MnMoTeO6 (P21212, No. 18) was studied in r²SCAN+U+rVV10 and HSE06, where its stiffness matrix element C11 equals 154 GPa, its stiffness matrix element C12 equals 75.6 GPa, its stiffness matrix element C13 equals 37.2 GPa, its stiffness matrix element C22 equals 148 GPa, its stiffness matrix element C23 equals 20.2 GPa and its stiffness matrix element C33 equals 87.0 GPa.
Within MACE-MPA-0+D3(BJ) (machine-learned potential), Sr2ScNbO6 (Fm-3m, No. 225) is found to have an E_f of -3.31 eV/atom.
Y2NiIr (P21/m, No. 11) was studied in r2SCAN, where its color coordinate L* equals 81, its a* coordinate in CIELAB color space equals 0.00, its b* value equals 2 and its chroma C* equals 2.
Within r2SCAN, Ca3AgSi3 (C2/m, No. 12) is found to have an atomic volume of 22.6 Å^3/atom.
A neutral selenium-site vacancy in SnZnSeTe (Cm, No. 8) (36-atom host supercell, chemical potentials taken from the elemental phases) was studied in r²SCAN+SOC (remark: doubtful: it includes the strain energy of another functional's geometry), where its E_f equals 1.95 eV.
Within r²SCAN + SOC, electron carriers in BaSi6N8 (Imm2, No. 44) is found to have a highest power factor normalised by the relaxation time at 300 K of 7.8 ×10¹⁰ W/(m K² s), a highest power factor normalised by the relaxation time at 600 K of 17 ×10¹⁰ W/(m K² s) and a highest power factor normalised by the relaxation time at 900 K of 23 ×10¹⁰ W/(m K² s).
Within r²SCAN+rVV10, LiLuP2S6 (C2/c) is found to have a principal component of the electric field gradient at the lithium site of 0.006 ×10²¹ V/m², an asymmetry parameter η of the Li EFG tensor of 0.70, a Li quadrupolar coupling constant C_Q (absolute value) of 0.0059 MHz, a highest pure quadrupole resonance frequency of lithium of 0.0032 MHz, a principal component of the electric field gradient at the lutetium site of 7.35 ×10²¹ V/m² and an asymmetry parameter η of the Lu EFG tensor of 0.60.
Within HSE06, the (100) MgCu2GeSe4 surface (I-42m, No. 121) (d_slab = 5.7 Å) is found to have a surface IP of 6.17 eV.
Within r2SCAN, strontium sulfoapatite (Sr10(PO4)6S) is found to have a stiffness matrix element C15 of 0.8 GPa.
Within HSE06, K5InO2S (P4/mmm, No. 123) is found to have a minimum optical phonon frequency ω_min at the Γ point (imaginary modes negative) of -196.3 cm⁻¹.
Within r²SCAN+rVV10, C10H8BrNO2 (P-1) is found to have a number of 2p electrons per nitrogen atom in filled states of 3.5, a mean energy of the filled nitrogen 2p states measured from the valence band edge of -6.43 eV, a number of 4p electrons per bromine atom in filled states of 5.1 and a mean energy of the filled bromine 4p states measured from the valence band edge of -3.10 eV.
Within PBEsol, Hf2Ti2As (P-3m1, No. 164) is found to have a K_0 of 110 GPa.
Within r²SCAN+rVV10, Cs2NpO2S2 (C2/m) is found to have an energy above the convex hull of 47 meV/atom, an atomisation energy per atom of 4.82 eV/atom, a mass density of 5.31 g/cm^3 and a SOC-corrected formation energy of -2.225 eV/atom.
the (03-32) CoAl5Te3O18 surface (P321, No. 150) (non-spin-polarized) was studied in r2SCAN, where its surface energy per unit area equals 1.69 J/m².
a-Si-Mg-O-N (cation ratio Si:Mg = 88:12, N/(N+O) = 0.59) was studied in r²SCAN+rVV10 (remark: a learned potential made the glass), where its mean Z*_Mg equals 2.14 e, its mean Z*_N equals -2.26 e, its mean Z*_O equals -1.92 e and its mean Z*_Si equals 3.21 e.
Ra5SrO6 (C2/m) was studied in r2SCAN, where its conduction-band density-of-states effective mass equals 0.84 m₀, its conduction-band effective DOS at 300 K equals 1.9e+19 cm^-3, its energy separation to the next conduction band equals 0.98 eV, its m_h* equals 1.0 m₀, its m*_DOS,h equals 2.7 m₀ and its valence-band effective DOS at 300 K equals 1.1e+20 cm^-3.
Within r2SCAN, rock-salt SrTe (Fm-3m) is found to have a calculated smallest direct band-gap energy E_g,dir of 2.91 eV. Experiment gives it a smallest direct gap of 3.6 eV (optical spectroscopy).
A tin-on-barium antisite in BaSnF6 (R-3, No. 148) was studied in r²SCAN with HSE06 band edges (remark: further charges may be stable), where its PL band width W(300 K) for electron capture by the +2 state equals 0.94 eV.
Within r2SCAN, Pd8GeP2 (C2/m, No. 12) is found to have a Fermi-level DOS projected onto Pd 4d orbitals (per eV per Pd atom) of 0.27, a Fermi-level DOS projected onto Ge 4s orbitals (per eV per Ge atom) of 0.066, a Fermi-level DOS projected onto Ge 4p orbitals (per eV per Ge atom) of 0.35 and a Fermi-level DOS projected onto P 3p orbitals (per eV per P atom) of 0.43.
Within r2SCAN, BaPt2In2 (C2/c) is found to have an imaginary dielectric function ε_2 (interband only) at 3 eV of 9.0 and an imaginary dielectric function ε_2 (interband only) at 5 eV of 4.3.
Within r2SCAN, Sc6Rh5Zn (Immm, No. 71) is found to have a ρλ product along the least favorable axis of 18.3 ×10⁻¹⁶ Ω m².
Pd5Al3 (Pbam) was studied in r2SCAN, where its vibrational contribution to the free energy at 50 K equals 33 meV/atom, its vibrational contribution to the free energy at 100 K equals 30 meV/atom, its vibrational contribution to the free energy at 200 K equals 12 meV/atom, its vibrational contribution to the free energy at 298 K equals -17 meV/atom, its vibrational contribution to the free energy at 600 K equals -147 meV/atom and its vibrational contribution to the free energy at 1000 K equals -378 meV/atom.
BaPo (Fm-3m, No. 225) was studied in HSE06+D3, where its calculated E_gap equals 1.95 eV.
orthorhombic PtO2(110)/orthorhombic Ca3AsN(100) was studied in r²SCAN+rVV10, where its interface separation energy equals 2.36 J/m² and its minimum interfacial distance equals 2.22 angstrom.